Simulation summary

When H3NO4 [Pna21] is calculated with r2SCAN+rVV10, the electron effective mass along the c axis is 3.7 m_0, the effective electron mass in the b direction is 6.5 m_0 and the me* along a is 14 m_0. When C6H14N4O4Te2 [P-1] is calculated with RS-DDH, the computed direct band gap is 3.961 eV. We ran PET-OMat-S (machine-learned potential) on Fe substituting for Co (site 2 of 3) in Co3NiSi2 [Pmn21] (1 in 12) and found that its substitutional energy is 0.2 eV. We ran r2SCAN+U on CrMgO6Y2 [P-1] and found that its avg. Bader vol. (Y) is 12.5 Å^3, its avg. Bader vol. (Mg) is 4.3 Å^3, its avg. Bader vol. (Cr) is 6.5 Å^3 and its avg. Bader vol. (O) is 12.4 Å^3. We ran DFT (r2SCAN) on Ca2Ta2O7 [P21] and found that its avg. Bader vol. (Ca) is 11.8 Å^3, its avg. Bader vol. (Ta) is 9.2 Å^3 and its avg. Bader vol. (O) is 14.1 Å^3. When CuGeU [P-6m2] is calculated with DFT (r2SCAN), the copper electric field gradient (Vzz) is 5.43 ×10²¹ V/m², the EFG asymmetry parameter η at the Cu site is 0.05, the Cu quadrupolar coupling magnitude is 28.9 MHz, the Cu NQR frequency ν_NQR (highest line) is 14.4 MHz, the germanium electric field gradient (Vzz) is -0.64 ×10²¹ V/m² and the EFG asymmetry parameter η at the Ge site is 0.88. When C30H24F8N4O8 [P-1] is calculated with r2SCAN+rVV10, the average Bader charge of C is 0.55 e, the average Bader charge of H is 0.17 e, the average Bader charge of O is -1.24 e, the average Bader charge of N is -1.32 e and the average Bader charge of F is -0.68 e. When a BaS3(101)/Cs2S3(110) junction is calculated with r2SCAN+rVV10, the ideal work of separation (W_sep) is 0.52 J/m2, the shortest interfacial contact distance is 3.06 Å and the dipole potential step across the interface is 0.14 eV. When NaLiCdO2 [P3m1] is calculated with MACE-MPA-0 (machine-learned potential), the heat of formation is -1.4 eV per atom. When Hf0.66Al0.2La0.14Ox glass is calculated with r2SCAN+rVV10 (remark: a learned potential made the glass), the volumetric mass density is 8.038 g/cm^3, the elastic modulus (E) is 138.593 GPa, the average number of nearest neighbors per cation is 6.237, the average distance between bonded atoms is 2.136 Å and the energy of formation is -3.662 eV per atom. We ran r2SCAN+SOC on AsPd8Zn2 [Immm] and found that its density of electronic states g(E) within roughly 0.4 eV on either side of the Fermi level is 0.420 states/eV per atom. We ran DFT (r2SCAN) on B6Nb2Ti2V [Cmmm] and found that its volume per atom is 10 Å3/atom. When B3InN3P [R3m] is calculated with hybrid DFT (HSE06), the volume per atom is 10 Å3/atom. When Au4SbSr [F-43m] is calculated with DFT (r2SCAN), the min. optical phonon freq. at Γ (imag. as negative) is 29.67 cm-1. We ran DFT (r2SCAN) on PtSn4Sr2Zn3 [P-4m2] and found that its real part of the dielectric function at 633 nm is 4.1 and its ε2 at 633 nm is 18. When double perovskite La2LiO6Re is calculated with DFT (r2SCAN), the heat of formation is -2.9 eV per atom. When AsCaMgPSr [Cmc21] is calculated with DFT (LDA), the volume per atom is 24 Å3/atom. When GeInO6W [P42nm] is calculated with r2SCAN+U, the hull distance is 35 meV atom⁻¹ and the ρ_calc is 7.80 g/cm^3. We ran r2SCAN+DMFT at 600 K with a fixed double counting, paramagnetic on CoInRhTi [F-43m] (double counting: fixed, bands: r2scan, kelvin: 600) and found that its charge gap of the paramagnetic DMFT solution is 0.0 eV, its maximum persistent local magnetic moment along one axis in the paramagnetic state (DMFT) is 0.65 μB and its largest unscreened (instantaneous) local moment along one axis within DMFT is 1.53 μB. We ran DFT (r2SCAN) on Ga4IrMg [Pmma] and found that its density of states at the Fermi level with spin-orbit coupling is 0.17 per eV per atom. When AgCu3Ga4Y2 [P-4m2] is calculated with DFT (r2SCAN), the heat of formation is -0.5 eV per atom. When C14H15N3 [P-1] is calculated with r2SCAN+rVV10 shifted to the HSE06 gap, the principal refractive index at 589 nm (33° from b) is 1.65, the index of refraction at 24° to the a-axis for a wavelength of 589 nm is 2.02 and the RI at 589 nm (47° from the c axis) is 2.23. We ran HSE06 + spin-orbit coupling on mobile electrons in CuO3Ta [R-3] and found that its peak thermoelectric power factor per relaxation time at room temperature is 34 ×10¹⁰ W/(m K² s), its peak thermoelectric power factor per relaxation time at 600 K is 43 ×10¹⁰ W/(m K² s) and its peak thermoelectric power factor per relaxation time at 900 K is 43 ×10¹⁰ W/(m K² s). When Au2PtSn3 [R-3c] is calculated with DFT (r2SCAN), the density of electronic states g(E) within roughly 0.4 eV on either side of the Fermi level is 0.348 states/eV per atom. We ran r2SCAN+rVV10 on K3LaSc2Te6 [C2/m] and found that its hull distance is 18 meV atom⁻¹, its cohesive energy Ec is 4.09 eV per atom, its ρ_calc is 4.50 g/cm^3 and its E_form (SOC) is -1.546 eV per atom. We ran r2SCAN+rVV10 on AuHg2(0001) [P63/mmc] and found that its work function is 4.3 eV. When Cl6CrCsRb2 [P21/c] is calculated with r2SCAN+U+rVV10, the magnetic moment on the chromium atom is 2.75 μB. We ran r2SCAN+rVV10 on C22H23ClN2O3 [P1] and found that its hull distance is 267 meV atom⁻¹, its cohesive energy Ec is 4.86 eV per atom and its ρ_calc is 1.48 g/cm^3. In the lab, GaNb4S8 (F-43m) shows a = 9.985 Å (293 K, diffraction). We ran PBE0 on lacunar spinel GaNb4S8 and found that its lattice parameter along the a axis is 9.982 Å. We ran r2SCAN+rVV10 on C8H24Br3N4O4Pd [C2] and found that its avg. Bader vol. (N) is 11.5 Å^3, its avg. Bader vol. (H) is 4.7 Å^3, its avg. Bader vol. (Pd) is 13.4 Å^3, its avg. Bader vol. (C) is 6.9 Å^3, its avg. Bader vol. (O) is 16.8 Å^3 and its avg. Bader vol. (Br) is 37.3 Å^3. We ran PBEsol+DMFT on IrO4Ru [P21/c] and found that its largest long-lived d-shell local moment in the paramagnetic state is 0.438 μB, its largest instantaneous d-shell magnetic moment is 1.601 μB and its m*/m_band is 1.264. When Co2LaPSi [I4mm] is calculated with DFT (r2SCAN), the maximum ρλ over the transport axes is 17.5 ×10⁻¹⁶ Ω m² and the spin polarization of the current is 26 %.